First-principles data

Li-Ag-Hg compound Li3AgHg (space group C2/c) | r2SCAN meta-GGA | volume-normalised absorption cross-section of a small spherical particle in water over 400–700 nm 25 μm²/μm³ | volume-normalised absorption cross-section of a small spherical particle in water over 700–1350 nm 2.6 μm²/μm³
Y-Zn-Al compound Y2ZnAl2 (space group P4/mbm) | r2SCAN meta-GGA | bulk resistivity times mean free path along the axis where the product is largest 35.2 ×10⁻¹⁶ Ω m²
Ag6Si2O7 (silver disilicate) (space group P2/c) | r2SCAN meta-GGA | elastic modulus c46 1.1 GPa
Ta-Rh compound TaRh2 (space group C2/m) | r2SCAN meta-GGA | interband imaginary permittivity ε″ at 0.5 eV 53 | interband imaginary permittivity ε″ at 0.75 eV 50 | interband imaginary permittivity ε″ at 1 eV 43 | interband imaginary permittivity ε″ at 1.25 eV 32 | interband imaginary permittivity ε″ at 1.5 eV 30 | interband imaginary permittivity ε″ at 2 eV 29
W-Pd-Pt compound WPdPt14 (space group P4/mmm) | r2SCAN meta-GGA | interband imaginary permittivity ε″ at 3 eV 12 | interband imaginary permittivity ε″ at 5 eV 5.4
Ca-Ni-Au compound Ca4NiAu3 (space group Cm) | r2SCAN meta-GGA | average volume per atom 24.4 Å³ per atom
Ca-Pd-Sn compound CaPd2Sn (space group C2/m) | HSE06 hybrid DFT | computed band gap 0.00 eV
Pu5Si3 (space group I4/mcm) | r2SCAN meta-GGA | interband imaginary permittivity ε″ at 3 eV 15 | interband imaginary permittivity ε″ at 5 eV 8.3
bismuth scandium sulfide (BiScS3) (space group R3c), negative charge carriers (e⁻) | r2SCAN with spin–orbit coupling (remark: The undoped crystal's own electrons and holes change the coefficient by 10 μV/K or more up to 10¹⁸ per cm³ at 900 K, and the second set's often at heavier doping and lower temperature too. Those values hang on the gap, and on giving electrons and holes the same relaxation time. r2SCAN usually makes a gap too narrow. HSE06 gives these bands a gap of 1.61 eV) | thermopower at 600 K for a doping level of 1e+18 cm⁻³ -619 uV/K | thermopower at 600 K for a doping level of 1e+19 cm⁻³ -421 uV/K | thermopower at 600 K for a doping level of 1e+20 cm⁻³ -230 uV/K | thermopower at 600 K for a doping level of 1e+21 cm⁻³ -79 uV/K
Tl2SiF6 (thallium fluorosilicate) (space group Fm-3m) | r2SCAN shifted to the HSE06 gap | static refractive index n(0) 1.64 | optical dielectric constant 2.69 | n(589 nm) 1.66 | Abbe number V_d 41 | direct optical absorption onset E_onset at 1 μm⁻¹ 6.12 eV | computed optical absorption onset relative to E_g 0.00 eV [observed: refractive index 1.546 (powder, at 589 nm, grain immersion in white light)]
rubidium gold sulfide (RbAuS) (space group Cmcm) | r2SCAN+rVV10 | E_above_hull 0.0 meV per atom | cohesive energy E_c 3.43 eV per atom | mass density 6.05 g/cm^3 | ΔE_f with SOC -0.841 eV per atom
1T-ZrS2 (space group P-3m1), interstitial Zr, in the growth that favours it most | r2SCAN+rVV10 with HSE06 band edges (remark: further charges may be stable) | midgap formation energy -2.19 eV
samarium tin sulfide (Sm2SnS5) (space group Pbam) | r2SCAN meta-GGA | elastic modulus c44 57.3 GPa | elastic modulus c55 46.1 GPa | elastic modulus c66 34.4 GPa
Rb2SiH6 (space group Fm-3m), using the Cs2SiH6 cell parameters | GGA-PBEsol | computed E_g^dir 2.143 eV
Ta2Se9 (space group C2/c) | r2SCAN+rVV10 | average Bader volume of Ta 13.1 Å3 | average Bader volume of Se 28.4 Å3
MgMnC2O6 (space group R-3), -1.5% biaxial strain in the (10-10) plane | r2SCAN meta-GGA | maximum local spin moment 4.429 μ_B | strain energy E_s 2.873 meV per atom | mean biaxial stress (tension positive) -3.210 GPa
potassium molybdenum oxide (KMo2O4) (space group P1), temperature: 900, bands: hse06, carriers: electrons, doping: 19 | strained cells' stresses (r2SCAN) | longitudinal (P-wave) modulus fed into AMSET 158 GPa
hexagonal lanthanum sesquioxide, nitrogen-germanium pair (N_O–Ge_La) | r2SCAN meta-GGA | charge-state transition level (3+/2+) referenced to the VBM 1.04 eV | charge-state transition level (2+/0) referenced to the VBM 1.29 eV
Hf-Ni-Ga compound HfNiGa (space group P-62m) | r2SCAN meta-GGA | formation energy -0.67 eV per atom
thallium yttrium bismuth selenide (Tl2YBiSe4) (space group P2/m) | HSE06 hybrid DFT | computed band gap 0.92 eV
H-type lanthanum pyrosilicate (space group P-1), hydrogen in an interstitial position (H_i), in the growth limit that most favours this defect | r2SCAN with HSE06 band edges | midgap formation energy 0.93 eV
potassium lithium plutonium chloride (KLiPu2Cl8) (space group P2/m) | r2SCAN+rVV10 shifted to the HSE06 gap | direct optical absorption onset E_onset at 1 μm⁻¹ 4.40 eV | computed optical absorption onset relative to E_g 0.74 eV | direct optical absorption onset E_onset at 10 μm⁻¹ 6.10 eV | α_direct at λ = 589 nm 0.00 per μm | ideal solar cell efficiency for a 0.5 μm thick absorber with direct absorption only 0.0 %
CuGe4Se3Te2 (space group I4mm), external pressure of 3 GPa | r2SCAN meta-GGA | computed band gap 0.00 eV
erbium nickel boride (ErNi4B) (space group P6/mmm) | r2SCAN meta-GGA | interband imaginary permittivity ε″ at 0.5 eV 80 | interband imaginary permittivity ε″ at 0.75 eV 63 | interband imaginary permittivity ε″ at 1 eV 46 | interband imaginary permittivity ε″ at 1.25 eV 32 | interband imaginary permittivity ε″ at 1.5 eV 28 | interband imaginary permittivity ε″ at 2 eV 26
zirconium vanadium carbide (Zr2VC3) (space group P-3m1) | HSE06 hybrid DFT | elastic constant C33 527.7 GPa | elastic constant C44 201.1 GPa | Voigt-Reuss-Hill Poisson ratio ν_VRH 0.206 | polycrystalline longitudinal elastic wave velocity v_l 8.932 km s⁻¹ | v_t (polycrystal) 5.432 km s⁻¹ | θ_D from elastic constants 793.7 K
Hf2In (space group P63/mmc) | r2SCAN meta-GGA | average interband ε₂ between 800 and 2500 nm 22
nickel palladium vanadium oxide (NiPdV2O8) (space group P-3m1), 600 K | r2SCAN+U | frequency below which phonons contribute 50% of κ_L in 100 nm grains 92 cm-1 | frequency below which phonons contribute 90% of κ_L in 100 nm grains 310 cm-1
Ti3Rh2NiGaAl2 (space group Amm2), neutral nitrogen in an interstitial position (N_i), 27-atom simulation cell, with respect to the elemental phases | GGA-PBEsol | E_f -0.37 eV
Nd2MgTiO6 (neodymium magnesium titanate) (space group P21/c), 600 K | r2SCAN meta-GGA | lattice thermal conductivity κ_L 3.0 W m⁻¹ K⁻¹ | monoisotopic lattice thermal conductivity 3.0 W m⁻¹ K⁻¹ | lattice thermal conductivity κ_L for 100 nm grains 2.3 W m⁻¹ K⁻¹ | phonon thermal diffusivity D_ph 0.92 mm²/s | isochoric volumetric heat capacity 3.24 MJ/(m³ K) | anharmonic phonon linewidth as a percentage of phonon frequency (weighted by heat capacity) 5.7
Zn3TeS2 (space group Cc) | G0W0 with spin-orbit coupling | computed band gap 2.80 eV
BaBi6O4(PO4)4 (space group P-1), electrons | HSE06 with spin–orbit coupling | thermopower at 900 K for a doping level of 1e+18 cm⁻³ -748 uV/K | thermopower at 900 K for a doping level of 1e+19 cm⁻³ -549 uV/K | thermopower at 900 K for a doping level of 1e+20 cm⁻³ -350 uV/K | thermopower at 900 K for a doping level of 1e+21 cm⁻³ -146 uV/K
MnSn(BO3)2 (space group R-3), 300 K | r2SCAN+U | frequency below which phonons contribute 50% of κ_L in 100 nm grains 105 cm-1 | frequency below which phonons contribute 90% of κ_L in 100 nm grains 237 cm-1